We ran DFT-r2SCAN on Ca2Pt2Ga (space group C2/c) and found that its constant-volume heat capacity at 50 K is 47.0 J/(mol K), its constant-volume heat capacity at 100 K is 90.0 J/(mol K), its constant-volume heat capacity at 200 K is 114.0 J/(mol K), its constant-volume heat capacity at 298 K is 119.5 J/(mol K), its constant-volume heat capacity at 600 K is 123.5 J/(mol K) and its constant-volume heat capacity at 1000 K is 124.5 J/(mol K).
When Al2GeO5 (space group Cmcm) is calculated with DFT-r2SCAN, the phonon contribution to the entropy (T = 50 K) is 3.2 J/(mol K), the phonon contribution to the entropy (T = 100 K) is 16.8 J/(mol K), the phonon contribution to the entropy (T = 200 K) is 60.8 J/(mol K), the phonon contribution to the entropy (T = 298 K) is 106.4 J/(mol K), the phonon contribution to the entropy (T = 600 K) is 216.8 J/(mol K) and the phonon contribution to the entropy (T = 1000 K) is 311.2 J/(mol K).
We ran r2SCAN+U on ZnMnFe₄O₈ (space group F4̄3m) and found that its constant-volume heat capacity at 50 K is 28 J/(mol K), its constant-volume heat capacity at 100 K is 98 J/(mol K), its constant-volume heat capacity at 200 K is 213 J/(mol K), its constant-volume heat capacity at 298 K is 272 J/(mol K), its constant-volume heat capacity at 600 K is 326 J/(mol K) and its constant-volume heat capacity at 1000 K is 340 J/(mol K).
We ran DFT-r2SCAN on Sr2PtScO6 (space group C2/m) and found that its convex hull distance ΔE_hull is 0.0 meV per atom, its cohesive energy is 5.55 eV/atom, its density of states at the Fermi level is 0.38 per eV per atom, its bare linear specific-heat coefficient γ_b is 8.9 mJ/(mol K²), its crystallographic density D_x is 6.65 g/cm3 and its SOC-corrected formation energy is -2.539 eV/atom.
We ran PBEsol+DMFT on dichromium carbide (Cr2C) (space group I4/mcm) and found that its electronic specific-heat coefficient γ is 7.527 mJ/(mol K²).
When Pd2NiSi (space group Cmcm) is calculated with DFT-r2SCAN, the convex hull distance ΔE_hull is 111 meV per atom, the cohesive energy is 4.82 eV/atom, the density of states at the Fermi level is 0.41 per eV per atom, the bare linear specific-heat coefficient γ_b is 3.84 mJ/(mol K²) and the crystallographic density D_x is 9.51 g/cm3.
When Mg4MnTe5 (space group I-4) is calculated with r2SCAN+rVV10, the constant-volume heat capacity at 50 K is 97 J/(mol K), the constant-volume heat capacity at 100 K is 165 J/(mol K), the constant-volume heat capacity at 200 K is 220 J/(mol K), the constant-volume heat capacity at 298 K is 235 J/(mol K), the constant-volume heat capacity at 600 K is 246 J/(mol K) and the constant-volume heat capacity at 1000 K is 248 J/(mol K).
When ZrTi3Rh2 (space group P4mm) is calculated with DFT-r2SCAN, the convex hull distance ΔE_hull is 49 meV per atom, the cohesive energy is 5.72 eV/atom, the density of states at the Fermi level is 0.51 per eV per atom, the bare linear specific-heat coefficient γ_b is 7.26 mJ/(mol K²) and the crystallographic density D_x is 7.51 g/cm3.
We ran DFT-r2SCAN on amorphous molybdenum-aluminum (72 at.% Mo and 28 at.% Al) (remark: a learned potential made the glass; some cells are partly ordered) and found that its vibrational entropy S_vib at room temperature is 3.58 k_B per atom and its zero point energy E_ZP is 37.5 meV per atom.
We ran DFT-r2SCAN on La₃Au₄Al₇ (space group C2/m) and found that its convex hull distance ΔE_hull is 62 meV per atom, its cohesive energy is 4.33 eV/atom, its density of states at the Fermi level is 0.38 per eV per atom, its bare linear specific-heat coefficient γ_b is 12.7 mJ/(mol K²), its crystallographic density D_x is 7.98 g/cm3 and its SOC-corrected formation energy is -0.740 eV/atom.
We ran r2SCAN+rVV10 on Y₄As₂PTe (space group P2/m) and found that its convex hull distance ΔE_hull is 39 meV per atom, its cohesive energy is 5.50 eV/atom, its density of states at the Fermi level is 0.21 per eV per atom, its bare linear specific-heat coefficient γ_b is 4.00 mJ/(mol K²), its crystallographic density D_x is 5.50 g/cm3 and its SOC-corrected formation energy is -1.802 eV/atom.
We ran DFT-r2SCAN on Sr₂Ir₂Ga (space group C2/c) and found that its convex hull distance ΔE_hull is 7 meV per atom, its cohesive energy is 4.64 eV/atom, its density of states at the Fermi level is 0.47 per eV per atom, its bare linear specific-heat coefficient γ_b is 5.50 mJ/(mol K²), its crystallographic density D_x is 9.08 g/cm3 and its SOC-corrected formation energy is -0.480 eV/atom.
We ran PET-MAD, harmonic, on a structure that the potential relaxed and DFT didn't on Ga3S4 (space group Pnnm) and found that its upper-to-lower edge frequency ratio of the lowest phonon band gap (machine-learning potential, 1 if no gap) is 1.3, its zero-point energy from a machine-learned potential is 41.1 meV per atom and its harmonic lattice entropy at 298 K from ML force field phonons is 206.5 J/(mol K).
We ran r2SCAN+U on CoNbO₄ (space group C2/m) and found that its V(300 K) is 11.84 Å³/atom, its theoretical density at a temperature of 300 K is 5.04 g/cm3, its static-lattice bulk modulus is 192 GPa, its bulk modulus B at 0 K is 188 GPa, its bulk modulus B at room temperature is 187 GPa and its heat capacity C_p at room temperature is 106.2 J/(mol K). As measured, it has a volume of 11.76 Å³/atom (diffraction).
When CeAsSe (space group Pnma) is calculated with DFT-r2SCAN, the convex hull distance ΔE_hull is 0.0 meV per atom, the cohesive energy is 4.84 eV/atom, the density of states at the Fermi level is 0.29 per eV per atom, the bare linear specific-heat coefficient γ_b is 2.07 mJ/(mol K²) and the crystallographic density D_x is 6.51 g/cm3.
We ran PBEsol+DMFT on VPt₄Si₅ (space group P3m1) and found that its electronic specific-heat coefficient γ is 9.93 mJ/(mol K²).